Simulation summary

r²SCAN predicts that CaAl2Si2 in P-3m1 has a volume of 21.1 Å^3/atom. Experiment gives CaAl2Si2 (P-3m1) a volume of 21.11 Å³/atom (diffraction).

r²SCAN predicts that RuRh6B3 in P63mc has a density of 10.80 g/cc, an energy relative to the most stable decomposition products of 37 meV per atom, an E_coh of 5.99 eV per atom and a total DOS at the Fermi energy of 1.09 per eV per atom.

MS2 predicts that rock-salt BaSe in Fm-3m (+1.5% isotropic strain within the (001) plane) has a strain energy Es of 4.618 meV per atom and an avg. in-plane stress (+ = tension) of 1.338 GPa.

r2SCAN+D4 gives Ag2TeI6 in P-31m a volume of 36.7 Å^3/atom.